Computed values

Compound & Symmetry & System & Functional & Remark & Result & experiment \\
\hline
LaHfRh2 & P4/mmm & - & HISS & - & B$_{0}$ 134 GPa & - \\
NaTlCu$_{2}$F$_{8}$ & I422 & - & r2SCAN+U & - & E above hull 0.0 meV/atom; ρ$_{calc}$ 5.81 g/cm^3; spin-orbit-corrected formation energy per atom -2.133 eV atom⁻¹ & - \\
BaRhIrSb$_{2}$ & I$\bar{4}$m2 & - & r2SCAN+rVV10 & - & Drude plasma energy ħΩ_p 3.91 eV; RMS Fermi velocity 5.39 ×10⁵ m/s; ρ$_{0λ}$ product 18.3 ×10⁻¹⁶ Ω m²; plasma frequency along the direction where it is lowest 3.72 eV; maximum plasma frequency 4.27 eV; product of bulk resistivity and mean free path (ρ$_{0λ}$) along the optimal axis 16.3 ×10⁻¹⁶ Ω m² & - \\
Mg$_{4}$Rh$_{3}$Ir & R$\bar{3}$m & - & optB88-vdW & - & average volume per atom 15.0 Å³ per atom & - \\
ordered K$_{0.5}$Na$_{0.5}$PbBr$_{3}$ & R3 & - & r2SCAN+rVV10 & - & calculated bandgap 3.14 eV & - \\
TlCu(SO4)(OH) & P21/m & - & r2SCAN+U+rVV10 & - & interlayer sliding barrier 13.32 meV/Å^2; barrier height for layer gliding (at the higher-barrier gap where there are two) 13.32 meV/Å^2 & - \\
Ag2CdSiTe4 & I-42m & - & r2SCAN+rVV10 & - & ρ$_{calc}$ 5.81 g/cm^3; decomposition energy ΔE$_{d}$ (compound minus competing phases) 13 meV/atom; atomisation energy per atom 2.99 eV atom⁻¹ & - \\
TiMnPtAl & F$\bar{4}$3m & at T = 300 K & r2SCAN meta-GGA & - & phonon frequency below which 50% of the heat is carried for a grain size of 100 nm 99 1/cm; phonon frequency below which 90% of the heat is carried for a grain size of 100 nm 287 1/cm & - \\
NbAgAu$_{2}$ & P4/mmm & - & r2SCAN meta-GGA & - & Fermi-level density of states 0.59 per eV per atom & - \\
Zr3PbC & Cmcm & - & MGGAC & - & DOS near E$_{F}$ (about ±0.2 eV) 0.462 states/eV per atom & - \\
spinel CdAl$_{2}$O$_{4}$ & - & start: r²SCAN, carriers: electrons & G₀W₀@r2SCAN, with spin-orbit coupling where it matters, at 300 K & - & m*$_{DOS}$ (electrons, G0W0) 0.33 m_e & - \\
Se$_{8}$S & C2 & - & r2SCAN+rVV10 & - & ρ$_{calc}$ 4.61 g/cm^3; decomposition energy ΔE$_{d}$ (compound minus competing phases) 12 meV/atom; atomisation energy per atom 2.73 eV atom⁻¹ & - \\
TbCoSi$_{3}$ & I4mm & - & r2SCAN+SOC & The undoped crystal's own electrons and holes change the coefficient by 10 μV/K or more up to 10²¹ per cm³ at 300 K, up to 10²¹ at 600 K and up to 10²¹ at 900 K, and the second set's often at heavier doping and lower temperature too. Those values, of which some even have their sign reversed, hang on the overlap, and on giving electrons and holes the same relaxation time & intrinsic electrical conductivity in the a direction divided by the relaxation time at 300 K 380 ×10¹⁸ per Ω m s; intrinsic electrical conductivity in the a direction divided by the relaxation time at 600 K 380 ×10¹⁸ per Ω m s; intrinsic electrical conductivity in the a direction divided by the relaxation time at 900 K 390 ×10¹⁸ per Ω m s; intrinsic σ/τ along c at 300 K 250 ×10¹⁸ per Ω m s; intrinsic σ/τ along c at 600 K 250 ×10¹⁸ per Ω m s; intrinsic σ/τ along c at 900 K 250 ×10¹⁸ per Ω m s & - \\
Ca$_{2}$Pt$_{5}$InAl$_{2}$ & P4/mbm & - & r2SCAN meta-GGA & - & real part of the dielectric function at 633 nm -12; imaginary relative permittivity (2nk) at 633 nm 16 & - \\
Sn$_{2}$Sb$_{2}$Se$_{5}$ & Cm & - & MACE-MPA-0 (machine-learned potential) & - & E$_{f}$ -0.31 eV atom⁻¹ & Sn2Sb2Se5 (phase not stated): formation enthalpy -0.3899 eV/atom (298 K, EMF) \\
MgPt4Zn8 & I4/mmm & - & r2SCAN meta-GGA & - & hyperbolic window width 0.00 eV; absorptive part ε$_{2}$ of the interband dielectric function averaged from 800 to 2500 nm 23 & - \\
CoCrV$_{4}$O$_{12}$ & P1 & - & r2SCAN+U & - & ⟨μ$_{spin}$(Co)⟩ including induced moments 3 μ_B; ⟨μ$_{spin}$(Cr)⟩ including induced moments 3 μ_B & - \\
cubic GeTe & Fm-3m & at 8 GPa & PET-OMat-S (machine-learned potential) & - & average volume per atom 23.8 Å³ per atom & GeTe (Fm-3m) at ambient pressure: volume 27.27 Å³/atom (diffraction) \\
CsSrVI$_{6}$ & C2 & - & r2SCAN+U+rVV10 & - & electron effective mass m* 8.50 m_e & - \\
Sn$_{0.8}$Al$_{0.2}$O$_{1.9}$ deposited on 4H-SiC & - & - & r2SCAN with hybrid band edges & a learned potential made the glass; this method failed a lab check: barrier for electrons & conduction band offset (barrier for electrons) -1.864 eV & - \\
Mo3Rh & P63/mmc & - & PET-OMat-S (machine-learned potential) & - & lowest ω$_{opt}$(Γ) (< 0 if imaginary) 14.36 1/cm & - \\
C7H6N2S2 & P21/c & - & r2SCAN+rVV10 shifted to the HSE06 gap & - & n (λ = 589 nm, E at 23° to a) 1.92; principal refractive index at 589 nm (axis inclined 44° to c) 2.15; refractive index at 589 nm for light polarized along b 2.22 & - \\
CuIn$_{2}$AsTe$_{2}$ & I$\bar{4}$m2 & - & GW (G₀W₀@HSE06) & - & spectral weight of the quasiparticle peak at the VBM 0.75; CBM quasiparticle weight Z 0.78 & - \\
GdSc$_{22}$AlTe$_{12}$S$_{24}$ & Pmm2 & - & r2SCAN+rVV10 & the magnetic order is undecided & maximum on-site magnetic moment 6.96 μ_B; magnetisation μ$_{0M}$ 0.05 T; lowest energy among non-FM spin configurations, referenced to FM 0.0 meV per magnetic atom & - \\